Simulation summary

According to DFT (r2SCAN), MgCoNiGa (F-43m) has an imaginary part of the dielectric constant due to interband transitions at 0.5 eV of 29, an imaginary part of the dielectric constant due to interband transitions at 0.75 eV of 19, an imaginary part of the dielectric constant due to interband transitions at 1 eV of 22, an imaginary part of the dielectric constant due to interband transitions at 1.25 eV of 29, an imaginary part of the dielectric constant due to interband transitions at 1.5 eV of 29 and an imaginary part of the dielectric constant due to interband transitions at 2 eV of 17.
At the DFT (r2SCAN) level, monoclinic In3 Mg1 Pd1 (P21/c, No. 14) shows a Fermi-level density of states of 0.39 per eV per atom.
At the DFT (r2SCAN) level, orthorhombic B2 C1 Y1 (Pbam, No. 55) shows an unscreened Drude plasma frequency ħω_p of 3.74 eV, a lowest of the three principal unscreened plasma energies of 3.19 eV, a lowest volume plasmon energy E_p of 17.44 eV, a total solar absorptance of an opaque surface of 54 %, a luminous transmittance T_lum for a 10 nm thin film of 51 % and a hyperbolic bandwidth of 0.00 eV.
According to DFT (r2SCAN), the (12-32) surface of V3Mn3Si2 (R32) has a surface energy per unit area of 2.1 J/m².
At the DFT (r2SCAN) level, cubic Au1 In1 Zr1 (F-43m, No. 216) shows a density of 9.90 g/cm3, an energy above the convex hull of competing phases of -75 meV per atom and an atomization energy per atom of 4.45 eV per atom.
At the DFT (r2SCAN) level, cubic Cu7 Zn16 Zr6 (Fm-3m, No. 225) shows a CIELAB lightness L* of 80, an a* coordinate in CIELAB color space of -3, a color parameter b* of 7 and a chroma C* of 7.
At the r²SCAN+rVV10 level, triclinic trizinc dicitrate dihydrate (P-1, No. 2) shows a stiffness coefficient c24 of 3.3 GPa, a stiffness coefficient c25 of 6.0 GPa, a stiffness coefficient c26 of 2.9 GPa, a stiffness coefficient c34 of 11.7 GPa, a stiffness coefficient c35 of -29.4 GPa and a stiffness coefficient c36 of 3.5 GPa.
According to r²SCAN+rVV10, ZnAl2Te2Se2 (C2) (at 300 K) has a κ_lat of 7.1 W/m·K, a phonon thermal conductivity of the isotopically pure crystal of 7.3 W/m·K, a lattice contribution to the thermal conductivity with 100 nm grains of 3.7 W/m·K, a phonon thermal diffusivity of 5.0 mm²/s, an isochoric heat capacity per unit volume of 1.41 MJ/(m³ K) and an anharmonic phonon linewidth as a percentage of phonon frequency (weighted by heat capacity) of 0.74.
According to PBEsol+SOC, monoclinic Ba3 Co1 O6 (C2/m, No. 12) has a calculated E_gap of 0.0 eV.
According to DFT (r2SCAN), monoclinic lithium dysprosium tungstate (P2/c, No. 13) (remark: 4f levels left out) has an energy above the convex hull of 0.0 meV per atom, a density of 7.62 g/cm3 and a SOC-corrected formation energy of -2.736 eV per atom.
According to r²SCAN with spin–orbit coupling, C10H4Cl4N2O2 (C2/c) has an energy separation of the spin-split valence bands of 0.00 meV, a valence-band spin-splitting strength α_v of 0.00 eV Å, a spin splitting Δ_CB of 0.00 meV and a spin-splitting parameter α of the conduction band of 0.00 eV Å.
According to HSE06 with spin–orbit coupling, electrons in RuPS (P21/c) has a S (600 K, doping 1e+18 cm⁻³) of -684 μV K⁻¹, a S (600 K, doping 1e+19 cm⁻³) of -487 μV K⁻¹, a S (600 K, doping 1e+20 cm⁻³) of -294 μV K⁻¹ and a S (600 K, doping 1e+21 cm⁻³) of -131 μV K⁻¹.
According to r²SCAN+rVV10, monoclinic Ce1 Rb2 Se3 (C2/m, No. 12) has an energy above the convex hull of 2 meV per atom, an atomization energy per atom of 4.07 eV per atom and a density of 4.53 g/cm3.
At the DFT (r2SCAN) level, hexagonal Ni1 P1 Pd1 (P-62m, No. 189) shows a K_0 of 188 GPa.
At the vdW-DF3-opt2 level, hexagonal S4 Ta3 (P63/m, No. 176) shows a total magnetic moment per atom of 0.0 Bohr magnetons per atom.
According to DFT (r2SCAN), monoclinic Ag2 Pd1 Sr6 (P21/c, No. 14) has a nearest-neighbour bond length d(Sr–Pd) of 2.97 angstrom and a nearest-neighbour bond length d(Sr–Ag) of 3.27 angstrom.
According to DFT (r2SCAN), monoclinic ordered CaAuGa1.5Al0.5 (Cm, No. 8) (uniaxial strain ε = +3.6% along [100]) has a maximum first-shell bond length around aluminum of 2.956 angstrom and a ⟨ε_⊥⟩ of -0.594 %.
According to DFT (PBEsol), hexagonal Ga1 Pt2 Zr1 (P63/mmc, No. 194) has an a of 4.274 angstrom, a c-axis lattice parameter of 8.563 angstrom, a density of 13.51 g/cm3, an avg. NN distance r_NN of 2.642 angstrom and an average distance d_avg from Zr to the 14 nearest atoms of 3.027 angstrom.
At the N12 level, Zr3CrSe6 (R-3) shows a density of states N(E) averaged over approximately E_F ± 0.2 eV of 0.457 states/eV per atom, a spin polarisation near the Fermi level of 4.51 % and a largest atomic spin magnetic moment of 2.286 μ_B.
According to r²SCAN+rVV10, monoclinic Ag1 Cl5 K1 Zn1 (C2/c, No. 15) has a highest spin moment in any atom-centred sphere of 0.22 μ_B, an avg. spin splitting (VBM − 1 eV to VBM) of 0.020 eV, an average spin splitting within 1 eV above the conduction band minimum of 0.015 eV and an energy of the lowest competing magnetic order relative to the lowest altermagnetic order of 0.3 meV per magnetic atom.
According to HSE06 with spin–orbit coupling, rock-salt cadmium monosulfide has an intrinsic thermopower at 900 K of -184 μV K⁻¹.
Experiment gives VP (P63/mmc) a volume of 13.62 Å³/atom (diffraction). At the DFT (r2SCAN) level, tetragonal vanadium monophosphide (I41md, No. 109) shows an atomic volume of 13 A^3/atom.
According to DFT (r2SCAN), tetragonal Al1 Ir3 La2 Si4 (P-4m2, No. 115) has an optical reflectivity R at 450 nm of 40 %, an optical reflectivity R at 550 nm of 45 %, an optical reflectivity R at 633 nm of 49 % and an optical reflectivity R at 650 nm of 51 %.
According to DFT (r2SCAN), orthorhombic Ca3 In2 Sn3 (Cmcm, No. 63) has an imaginary part of the dielectric constant due to interband transitions at 0.5 eV of 56, an imaginary part of the dielectric constant due to interband transitions at 0.75 eV of 36, an imaginary part of the dielectric constant due to interband transitions at 1 eV of 26, an imaginary part of the dielectric constant due to interband transitions at 1.25 eV of 23, an imaginary part of the dielectric constant due to interband transitions at 1.5 eV of 23 and an imaginary part of the dielectric constant due to interband transitions at 2 eV of 27.
According to DFT (r2SCAN), neutral germanium on the silver site in hexagonal Ag2 Ge1 Pd6 (P-62m, No. 189) (27-atom simulation cell, with respect to the elemental phases) has an E_form of -1.2 eV.
At the hybrid DFT (HSE06) level, neutral niobium on the titanium site in trigonal Al2 C4 Nb5 Ti1 (P-3m1, No. 164) (simulation box of 48 atoms) shows a density of states N(E) averaged over approximately E_F ± 0.4 eV of 0.234 states/eV per atom.
According to DFT (r2SCAN), hexagonal Bi4 O13 Si3 Sr1 (P63, No. 173) has a maximum e_33 over all directions of 1.57 C m⁻², a max. longitudinal piezo coefficient d of 13.2 pC/N, a maximum shear piezoelectric charge constant of 11.0 pC/N, a magnitude of d_h of 11.5 pC/N, a max. longitudinal piezo voltage constant g of 58.3 mV m/N and a max. coupling kt² of 8.8 %.
At the DFT (r2SCAN) level, triclinic Cu1 Mg2 O8 P2 (P-1, No. 2) (calculated at 600 K) shows a κ_lat of 5.9 W/m·K, a phonon thermal conductivity of the isotopically pure crystal of 5.9 W/m·K, a lattice contribution to the thermal conductivity with 100 nm grains of 4.5 W/m·K, a phonon thermal diffusivity of 1.8 mm²/s, an isochoric heat capacity per unit volume of 3.26 MJ/(m³ K) and an anharmonic phonon linewidth as a percentage of phonon frequency (weighted by heat capacity) of 2.7.
At the vdW-DF2 level, HgSiF6 (R-3) shows a wavenumber of the lowest-lying optical phonon at the Brillouin zone centre (negative if imaginary) of 106.4 cm-1.
According to r²SCAN+rVV10, Sb4Te3 (R-3m) (remark: may be too low, without LO-TO splitting) has an upper limit of the phonon spectrum of 178 cm-1.
At the DFT (r2SCAN) level, hexagonal Al4 C4 Hf1 (P63mc, No. 186) shows an energy above the convex hull of competing phases of 21 meV per atom.
According to r²SCAN+rVV10 with HSE06 band edges, germanium at the arsenic position in monoclinic As1 Cd1 Cs1 Se3 (P21/c, No. 14) (defect formation energy minimized over growth conditions) has a formation energy ΔE_f with the Fermi level at the center of the bandgap of 0.69 eV.